Simulation summary

Formula  Symmetry  measured  Functional  Tc (aniso. Eliashberg) [K]
CaRu2P2  I4/mmm  -  anisotropic Eliashberg theory in PBEsol  0.0
LuMo2Ga4  I4/mmm  -  anisotropic Eliashberg theory in PBEsol  0.9
Li2AgPb  Fm-3m  -  anisotropic Eliashberg theory in PBEsol  2.1
Rh2AgSn  Fm-3m  -  anisotropic Eliashberg theory in PBEsol  0.0
Ti2Be  I4/mcm  -  anisotropic Eliashberg theory in PBEsol  0.3
CaSnH  P4/nmm  -  anisotropic Eliashberg theory in PBEsol  0.6
La2Rh3Zn  R-3m  -  anisotropic Eliashberg theory in PBEsol  1.3
C14 YMg2  P63/mmc  -  anisotropic Eliashberg theory in PBEsol  0.7
Rh2BH  P63/mmc  -  anisotropic Eliashberg theory in PBEsol  1.3
Li2AgB2  R-3m  -  anisotropic Eliashberg theory in PBEsol  12.7
RbCaAg2Te4  I4mm  -  anisotropic Eliashberg theory in PBEsol  3.2
Hf2SnN MAX phase  -  -  anisotropic Eliashberg theory in PBEsol  0.6
Ra4Hg  I4/m  -  anisotropic Eliashberg theory in PBEsol  0.6
MgInBiH  P4/nmm  -  anisotropic Eliashberg theory in PBEsol  4.0
Ba2PdZn  Amm2  -  anisotropic Eliashberg theory in PBEsol  0.0
LiSr2PdH6  P4/mmm  -  anisotropic Eliashberg theory in PBEsol  1.9
HfTi2N3  P-3m1  -  anisotropic Eliashberg theory in PBEsol  7.5
L21 YPd2In  -  -  anisotropic Eliashberg theory in PBEsol  1.1
Ti2MoCd  P4/mmm  -  anisotropic Eliashberg theory in PBEsol  1.3
LiZnGa  P-6m2  -  anisotropic Eliashberg theory in PBEsol  1.1
Ca2SnGe2  P4/mbm  -  anisotropic Eliashberg theory in PBEsol  0.9
C15 LaIr2  -  superconducting temperature 0.48 K  anisotropic Eliashberg theory in PBEsol  0.0
PtSbTe  P213  -  anisotropic Eliashberg theory in PBEsol  1.5
TiZnAl  Cmmm  -  anisotropic Eliashberg theory in PBEsol  0.0
rocksalt ScS  Fm-3m  superconducting temperature 4.8 K (by specific heat, on a polycrystal)  anisotropic Eliashberg theory in PBEsol  6.7
C14 Laves phase ScTc2  -  superconducting temperature 10.9 K  anisotropic Eliashberg theory in PBEsol  19.7
SrCoB  P4/nmm  -  anisotropic Eliashberg theory in PBEsol  0.0
BaYTe2  P63/mmc  -  anisotropic Eliashberg theory in PBEsol  0.0
CuSe2  Pnnm  CuSe2 (pyrite, Pa-3): superconducting temperature 2.4 K (synthesized under high pressure)  anisotropic Eliashberg theory in PBEsol  0.9
Hf2PdH2  I4/mmm  -  anisotropic Eliashberg theory in PBEsol  5.0
Ti2Nb2CuGe  F222  -  anisotropic Eliashberg theory in PBEsol  2.4
Cr3Si-type Mo3Si  -  superconducting temperature 1.3 K  anisotropic Eliashberg theory in PBEsol  0.6